Computed values

Task: estimate the DFT (PBE) result for As1 Nb1 Ni1 (Pnma, No. 62).
Answer: volume 14 Å³/atom

Task: estimate the hybrid DFT (HSE06) result for zinc-blende ZnS (-2.4% uniaxial strain along [111], other dimensions held).
Answer: calculated energy band gap 3.5 eV
In experiments on unstrained ZnS (zinc-blende, F-43m), the band gap is 3.67 eV (298 K, direct, optical absorption).

Q: What does r2SCAN+rVV10 give for In2 Pb1 Se4 (Cccm, No. 66)?
A: The E$_{form}$ is -0.7 eV atom⁻¹.

Task: estimate the hybrid DFT (HSE06) result for Al2 Cu1 P5 (Pmn2$_1$, No. 31).
Answer: calculated energy band gap 1.4 eV

Q: What does PET-MAD-S 1.6 (machine-learned potential) give for tetragonal rutile tin(IV) oxide (+1% uniaxial strain along [001])?
A: The lowest ω$_{opt}$(Γ) (< 0 if imaginary) is 122.4 cm-1, the lattice thermal conductivity at 300 K, averaged over x, y and z is 41.85 W/m-K, the κ$_L$ perpendicular to c at 300 K is 35.55 W/m-K, the c-axis κ$_{lat}$ at 300 K is 54.44 W/m-K and the lattice thermal conductivity (κ$_{xx}$ + κ$_{yy}$ + κ$_{zz}$)/3 at 300 K with one isotope per element is 44.21 W/m-K.
Measurements on unstrained SnO2 (P42/mnm) find a thermal conductivity of 0.295 W/(cm K) (ceramic, 338.2 K, 98 wt% SnO2, bulk density 6.5 g/cm3). Measurements on unstrained SnO2 (rutile, P42/mnm) find a thermal conductivity of 55 W/(m K) (in the basal plane). Measurements on unstrained SnO2 (tetragonal, P42/mnm) find a thermal conductivity of 51.4 W/(m K) (single crystal, along c, 298 K, laser flash).

Q: What does PET-OMAD-S (machine-learned potential) give for B1 Ga1 P3 Sb1 (P3m1, No. 156)?
A: The lowest ω$_{opt}$(Γ) (< 0 if imaginary) is 47.88 cm-1.

Q: What does DFT (r2SCAN) give for Sc4CuSb4 (P-43m)?
A: The crystal density is 5.67 g/cm³, the ΔE vs. competing phases is 44 meV atom⁻¹, the cohesive energy (E$_{coh}$) is 4.31 eV atom⁻¹ and the D(E$_F$) is 0.28 per eV per atom.

Task: estimate the DFT (r2SCAN) result for H1 La1 O2 (P2$_1$/m, No. 11).
Answer: mean La–neighbor distance (7 nearest neighbors) 2.498 angstrom

Q: What does DFT (r2SCAN) give for B4 K1 Pt4 (I4/m, No. 87)?
A: The crystal density is 11.52 g/cm³, the cohesive energy (E$_{coh}$) is 5.63 eV atom⁻¹ and the D(E$_F$) is 0.31 per eV per atom.

Task: estimate the PBEsol+DMFT at 600 K with a fixed double counting, paramagnetic result for TaMnP (P-62m) (double counting: fixed, kelvin: 600).
Answer: E$_g$ (DMFT, paramagnetic) 0.0 eV, DMFT mass enhancement 2.7, DMFT-calculated electronic heat capacity coefficient per f.u. 32.3 mJ/(mol K²), maximum persistent local magnetic moment along one axis in the paramagnetic state (DMFT) 1.2 μB and max. local √⟨m_z²⟩ (DMFT) 2.22 μB

Q: What does DFT-LDA give for hexagonal dilithium peroxide (P6$_3$/mmc, No. 194)?
A: The volume is 8 Å³/atom.
In the lab, LiO (P63/mmc) shows a volume of 8.37 Å³/atom (diffraction).

Q: What does DFT (PBEsol) give for otavite (cadmium(II) carbonate) (R$\bar{3}$c, No. 167)?
A: The volume is 11 Å³/atom.
Experimentally, CdCO3 (R-3c) has a volume of 11.39 Å³/atom (diffraction).

Q: What does linear response in PBEsol give for hexagonal WC (P-6m2)?
A: The λ is 0.15.

Q: What does DFT (PBE) give for rock-salt columbium carbide (Fm$\bar{3}$m, No. 225) (remark: without LO-TO splitting)?
A: The highest phonon wavenumber at q = 0 (without LO–TO splitting) is 519 cm-1.
When NbC (Fm-3m) is measured, the zone-centre TO phonon is 17 THz (zone-centre optical mode, TO and LO not distinguished).

Task: estimate the vdW-DF2 result for As3 Ga4 P1 (P$\bar{4}$3m, No. 215).
Answer: volume 25 Å³/atom

Q: What does DFT (r2SCAN) give for C1 N2 Nb1 W2 (P$\bar{6}$m2, No. 187)?
A: The bulk modulus is 380 GPa.